{"compound": "α-Sn", "space_group": "Fd-3m", "method": "GGA-PBE", "V/N [Å^3/atom]": 36.8, "experiment": "volume = 34.19 Å³/atom (diffraction)"}
{"compound": "tetragonal Pb₂Hg₄CdF₁₀", "space_group": "No. 129", "method": "r²SCAN", "V/N [Å^3/atom]": 17.3}
{"compound": "hexagonal Ru₉Rh", "space_group": "No. 187", "system": "under biaxial strain of -2.4% in the (0001) plane", "method": "r²SCAN", "V/N [Å^3/atom]": 13.1}
{"compound": "NbC2", "space_group": "P6/mmm", "method": "PET-MAD-S 1.6 (machine-learned potential)", "remark": "doubtful: it relaxed to a cell whose proportions differ from the given one's by over 8%", "V/N [Å^3/atom]": 8.6}
{"compound": "TiO₂-II", "system": "-0.5% [001] uniaxial strain", "method": "vdW-DF-C09", "V/N [Å^3/atom]": 10.2, "experiment": "unstrained TiO2 (P42/mnm): volume = 10.41 Å³/atom (diffraction)"}
{"compound": "orthorhombic SrSn", "space_group": "No. 63", "method": "r²SCAN", "V/N [Å^3/atom]": 34.9, "experiment": "volume = 33.92 Å³/atom (diffraction)"}
{"compound": "tetragonal SbBO₄", "space_group": "No. 141", "method": "r²SCAN", "V/N [Å^3/atom]": 9.0}
{"compound": "MgSr", "space_group": "Pm-3m", "method": "LDA", "V/N [Å^3/atom]": 33.6}
{"compound": "monoclinic TlSb", "space_group": "No. 14", "method": "r2SCAN+rVV10", "V/N [Å^3/atom]": 32.1, "experiment": "TlSb (Pm-3m): volume = 28.76 Å³/atom (diffraction)"}
{"compound": "CdMn2O3", "space_group": "P-3m1", "method": "r2SCAN+U", "V/N [Å^3/atom]": 11.7}
{"compound": "tetragonal TiSiC₂", "space_group": "No. 115", "system": "under biaxial strain of -2.4% in the (110) plane", "method": "PET-MAD-S 1.6 (machine-learned potential)", "V/N [Å^3/atom]": 11.4}
{"compound": "hexagonal YbInGa", "space_group": "No. 186", "method": "r²SCAN", "V/N [Å^3/atom]": 23.1}